Calculated properties

Au4GeBi (F-43m) by r2SCAN meta-GGA -> average volume per atom 20.6 Å3/atom
Tl3Mg2ZnF9 (P-3m1) by r2SCAN meta-GGA -> average volume per atom 13.7 Å3/atom
In2CO (R-3m) by PET-MAD-S 1.6 (machine-learned potential) -> average volume per atom 14.8 Å3/atom
chalcopyrite LiInTe2 by DFT (PBEsol) -> average volume per atom 32.4 Å3/atom
Ba2CuAu2 (C2/m) by r2SCAN meta-GGA -> average volume per atom 29.6 Å3/atom
ordered Mg0.25Zn0.75 (R-3m) by r2SCAN meta-GGA -> average volume per atom 15.9 Å3/atom
Mn3FePt2Ni6 (Pmm2) by MACE-MPA-0 (machine-learned potential) -> average volume per atom 12.5 Å3/atom
Mn (R-3m), under an applied pressure of 15 GPa by MEAM (force field) -> average volume per atom 11.4 Å3/atom; vs experiment: Mn (I-43m) at ambient pressure: volume = 12.20 Å³/atom (diffraction)
AlAs by r2SCAN meta-GGA -> average volume per atom 22.9 Å3/atom; vs experiment: volume = 22.67 Å³/atom (diffraction)
ZrW2MoSe8 (Pmm2) by r²SCAN+D3(BJ) -> average volume per atom 21.5 Å3/atom
Y6TeSe3S2 (C2/m) by r2SCAN meta-GGA -> average volume per atom 23.9 Å3/atom
Ta2Nb2Pt (Cm) by HSE06 hybrid DFT -> average volume per atom 17.3 Å3/atom
CrCo4Rh4 (Cm) by MACE-MPA-0 (machine-learned potential) -> average volume per atom 12.7 Å3/atom
WFe3Pd4 (I4/mmm) by r2SCAN meta-GGA -> average volume per atom 14.0 Å3/atom
W2FeSn (P-4m2) by r2SCAN meta-GGA -> average volume per atom 18.0 Å3/atom
GeSi2 (P-3m1), at 1.5 GPa by vdW-DF3-opt2 -> average volume per atom 20.7 Å3/atom
Fe3Co4 (R3) by r2SCAN meta-GGA -> average volume per atom 11.3 Å3/atom
Nb8Ni3Pt (C2/m) by r2SCAN meta-GGA -> average volume per atom 15.8 Å3/atom
K2CaCd2Te4 (C2/m) by MACE-MPA-0+D3(BJ) (machine-learned potential) -> average volume per atom 33.6 Å3/atom
BaY2Te4 (Pnma) by r²SCAN+rVV10 -> average volume per atom 35.3 Å3/atom; vs experiment: volume = 34.95 Å³/atom (diffraction)
Ti4TaN4 (I4/m) by r2SCAN meta-GGA -> average volume per atom 10.6 Å3/atom
Pd5Cu2Si (Pbam) by r2SCAN meta-GGA -> average volume per atom 13.7 Å3/atom
Cu3SbS4 (P-43m), P-42m configuration by DFT (PBEsol) (remark: doubtful: a label or description may not fit the structure that was computed) -> average volume per atom 19.1 Å3/atom; vs experiment: Cu3SbS4 (I-42m): volume = 19.55 Å³/atom (diffraction)
Y2Fe3Ru (R-3m) by DFT (PBEsol) -> average volume per atom 15.8 Å3/atom